Computed values

| Compound | Symmetry | Case | Functional | Result | experimental value |
|---|---|---|---|---|---|
| monoclinic BeP₂ | P2₁ | carriers: electrons | PBEsol, with the gap widened to HSE06's | ε_∞ (scissor-corrected to the HSE06 gap) 8.7; total (electronic + ionic) dielectric constant with the gap shifted to that of HSE06 9.1 | - |
| triclinic Ca₃SiO₄Br₂ | P1̄ | n-type carriers | r2SCAN + SOC | Seebeck coefficient at 600 K and a carrier concentration of 1e+18 cm⁻³ -469 μV/K; Seebeck coefficient at 600 K and a carrier concentration of 1e+19 cm⁻³ -275 μV/K; Seebeck coefficient at 600 K and a carrier concentration of 1e+20 cm⁻³ -109 μV/K | - |
| Ca2Rh5Ga2Si | P4/mbm | - | r2SCAN meta-GGA | PDOS(E_F) of calcium 3d orbitals per eV per atom of Ca 0.11; PDOS(E_F) of rhodium 4d orbitals per eV per atom of Rh 0.31; PDOS(E_F) of gallium 4s orbitals per eV per atom of Ga 0.009; PDOS(E_F) of gallium 4p orbitals per eV per atom of Ga 0.14; PDOS(E_F) of silicon 3p orbitals per eV per atom of Si 0.17 | - |
| MnRu3Si6 | P-4c2 | double counting: fixed, bands: r2scan, kelvin: 600 | r2SCAN+DMFT at 600 K with a fixed double counting, paramagnetic | paramagnetic DMFT band gap 0.0 eV; DMFT mass renormalization 1.35; linear specific-heat coefficient γ (DMFT, per f.u.) 26.4 mJ/(mol K²); largest long-lived local moment along one axis in paramagnetic DMFT 0.57 μ_B; largest unscreened (instantaneous) local moment along one axis within DMFT 1.87 μ_B | - |
| orthorhombic MgRhAuZn | Pmmm | - | r2SCAN meta-GGA | ρ × λ (worst axis) 26.1 ×10⁻¹⁶ Ω m² | - |
| orthorhombic Ta₃RuPt₂ | Pmma | - | r2SCAN meta-GGA | average net Bader charge per Ta atom 1.16 e; average net Bader charge per Ru atom -0.94 e; average net Bader charge per Pt atom -1.27 e | - |
| monoclinic Ba₂Gd(BO₃)₂Cl | P2₁/m | T = 300 K | r2SCAN meta-GGA | heat-carrier mean free path (median) 13 nm; median group velocity of heat-carrying phonons 2.1 km s⁻¹; median heat-carrier lifetime 5.1 ps | - |
| orthorhombic Hg₂GeO₄ | Fddd | - | r2SCAN shifted to the HSE06 gap | theoretical optical absorption onset relative to E_g 0.37 eV; direct optical absorption onset E_onset at 10 μm⁻¹ 3.96 eV; direct optical absorption coefficient α at λ = 589 nm 0.00 per μm; ideal solar cell efficiency for a 0.5 μm thick absorber with direct absorption only 5.6 % | - |
| hexagonal LuAuSi | P6̄m2 | - | HSE06 + SOC | undoped electrical conductivity over relaxation time at 300 K 85 ×10¹⁸ per Ω m s; undoped electrical conductivity over relaxation time at 600 K 87 ×10¹⁸ per Ω m s; undoped electrical conductivity over relaxation time at 900 K 89 ×10¹⁸ per Ω m s | - |
| rhombohedral Cs₂Pd₃ScF₁₂ | R3̄m | - | r2SCAN meta-GGA | theoretical VBM–CBM gap 0.00 eV | - |
| scrutinyite-type SnO₂ | - | - | DFT (PBEsol) | theoretical VBM–CBM gap 1.21 eV | SnO2 (Pbcn): band gap 3.74 eV (film, optical transmission) |
| monoclinic MnGeSe₄ | P2/m | - | r2SCAN+rVV10 | net magnetic moment μ 0.00 μB per atom | - |
| tetragonal Ta₂NbMn | P4/mmm | - | r2SCAN meta-GGA | average net Bader charge per Ta atom 0.29 e; average net Bader charge per Nb atom 0.11 e; average net Bader charge per Mn atom -0.70 e | - |
| rhombohedral Ca₂N | R3̄m | - | r2SCAN+rVV10, at 300 K with vibrations | average volume per atom 24.0 Å³/atom | volume 24.02 Å³/atom (298 K, diffraction) |
| Fm-3m CaF2(111) on Fm-3m Na2O(111) | - | - | r2SCAN+rVV10 | interfacial work of separation 0.739 J m⁻²; closest atomic contact across the interface 2.53 angstrom; interface dipole 1.68 eV | - |
| orthorhombic Ta₃PdN | Cmcm | - | r2SCAN meta-GGA | PDOS(E_F) of tantalum 5d orbitals per eV per atom of Ta 0.64; PDOS(E_F) of palladium 4d orbitals per eV per atom of Pd 0.29; PDOS(E_F) of nitrogen 2p orbitals per eV per atom of N 0.045 | - |